Calculated properties

Formula; Space group; System; Theory; Remark; Result; experiment
a-Ta₀.₇Hf₀.₃O₂.₃₅/4H-SiC insulator-semiconductor interface; -; -; r2SCAN with hybrid band edges; "a learned potential made the glass; this method failed a lab check: barrier for electrons"; electron barrier 0.513 eV; -
PbSe; Cmcm; -; r2SCAN+SOC; The undoped crystal's own electrons and holes change the coefficient by 10 μV/K or more up to 10¹⁹ per cm³ at 900 K, and the second set's often at heavier doping and lower temperature too. Those values hang on the gap, and on giving electrons and holes the same relaxation time. r2SCAN usually makes a gap too narrow. HSE06 gives these bands a gap of 0.88 eV; "undoped Seebeck coefficient (a, 600 K) 444 μV/K; undoped Seebeck coefficient (a, 900 K) 324 μV/K; undoped Seebeck coefficient (b, 600 K) -736 μV/K; undoped Seebeck coefficient (b, 900 K) -576 μV/K; undoped Seebeck coefficient (c, 600 K) 88 μV/K; undoped Seebeck coefficient (c, 900 K) 86 μV/K"; -
CdLiBSe₃(112̄) surface; Cc; -; r2SCAN+rVV10; -; surface energy 0.4 J/m²; -
titanium diphosphide; Pnma; -; r2SCAN+SOC; The undoped crystal's own electrons and holes change the coefficient by 10 μV/K or more up to 10²¹ per cm³ at 300 K, up to 10²¹ at 600 K and up to 10²¹ at 900 K, and the second set's often at heavier doping and lower temperature too. Those values, of which some even have their sign reversed, hang on the overlap, and on giving electrons and holes the same relaxation time. r2SCAN can close a real gap; "undoped conductivity over relaxation time (a, 300 K) 110 ×10¹⁸ per Ω m s; undoped conductivity over relaxation time (a, 600 K) 120 ×10¹⁸ per Ω m s; undoped conductivity over relaxation time (a, 900 K) 130 ×10¹⁸ per Ω m s; undoped conductivity over relaxation time (b, 600 K) 130 ×10¹⁸ per Ω m s; undoped conductivity over relaxation time (b, 900 K) 140 ×10¹⁸ per Ω m s"; -
CdBa₂TeO₆; R3̄; -; r²SCAN; doubtful; hole mass (harmonic mean over directions) 1.532 m_e; -
SrMn6Ge6; Cmmm; -; r²SCAN; -; states at the Fermi level 0.52 per eV per atom; -
wurtzite ZnO; P63mc; F on O's site next to interstitial H; HSE; F_O–H_i(+2) is lower with its parts further apart; "binding energy (positive if they attract) (Fermi level at the valence band's top) -0.51 eV; binding energy (positive if they attract) (Fermi level at mid-gap) -0.51 eV"; -
MgZnSe2; R3m; F on Se's site, site 3a at 0 0 0.62, in the growth that favours it most; r2SCAN+rVV10 with HSE06 band edges; further charges may be stable; formation energy with Fermi level in mid gap 0.97 eV; -
AuPd₅Fe₄; P4/mmm; -; r²SCAN; -; bulk modulus 174 GPa; -
thorium molybdate; P3̄m1; -; r²SCAN; -; volume 17 Å³ per atom; ThMo2O8 (Pbca): volume 16.53 Å³/atom (diffraction)
EuNiGe3; I4mm; -; GGA-PBEsol; -; volume 18 Å³ per atom; -
bismuth(III) selenide; P3̄m1; 300 K; r2SCAN+rVV10; -; "median speed (heat carriers along the worst direction) 1.1 km/s; median lifetime (heat carriers along the worst direction) 94 ps"; -
WMn₂ZnN₄; P4̄2m; -; HSE; -; volume 13 Å³ per atom; -
Sc3Pd12Sn; P4/mmm; Sc and Sn on each other's sites, charge: 0; r²SCAN; -; energy to exchange two nearby atoms -0.02 eV; -
ScRh₃(111) deposited on rhombohedral Al₂O₃(0001); -; -; r2SCAN+rVV10 with HSE06 band edges; this method failed a lab check: a barrier's change between two metals on one substrate; "electron barrier 4.38 eV; hole barrier 3.82 eV"; -
C₂H₇N₃O₂; P1̄; pressurized to 1 GPa; r2SCAN+D3(BJ); -; "lattice constant b 6.230 Å; density 1.697 g/cm³; mean distance to the nearest neighbour 1.126 Å; shortest distance from N to its first shell of neighbours 1.028 Å; longest distance from N to its first shell of neighbours 1.450 Å; change in volume -3.923 %"; C2H7N3O2 (P-1): a = 4.345, b = 6.295, c = 8.543 Å (single crystal, 293 K, single-crystal X-ray diffraction, on the paper's own axes)
H₂P₂ZrO₆; P3̄; 2D form, 1L nanosheet; HSE06+D3; -; cleavage energy 0.2 J/m²; -
ordered ZnSn₀.₅Si₀.₅As₂; I4̄2m; temperature: 900, bands: hse06, carriers: electrons, doping: 19; perturbation theory (r2SCAN); -; electronic permittivity, as AMSET was given it 12.7; -
Mg₂GeBi; R3m; -; r2SCAN+rVV10; -; "plasma frequency 4.45 eV; rms Fermi velocity 8.43 ×10⁵ m/s; resistivity times mean free path 21.4 ×10⁻¹⁶ Ω m²; lowest plasma frequency 4.04 eV; highest plasma frequency 4.64 eV; resistivity times mean free path along best axis 20.2 ×10⁻¹⁶ Ω m²"; -
ordered Sr₀.₄Ca₀.₆O; Pmmn; -; r²SCAN; -; volume 15 Å³ per atom; -
GeSbP; Pm; -; r2SCAN+rVV10; -; "mean on site force constant (Ge) 180 N/m; mean on site force constant (Sb) 117 N/m; mean on site force constant (P) 155 N/m"; -
LiSrP; P-6m2; -2.4% biaxial strain in the (11-20) plane; GGA-PBEsol; -; lowest optical phonon at the zone centre (negative if imaginary) 143.9 cm⁻¹; -
Y2PtCd; Fm-3m; -; PET-OMAD-S (machine-learned potential); -; lowest optical phonon at the zone centre (negative if imaginary) 47.74 cm⁻¹; -
La2Zr2O7; C2/m; interstitial Zr, in the growth that favours it most; r2SCAN with HSE06 band edges; further charges may be stable; "formation energy with Fermi level at valence band top (charge -2) 14.27 eV; formation energy with Fermi level at valence band top (charge -3) 19.85 eV; formation energy with Fermi level at valence band top (charge -4) 26.04 eV"; -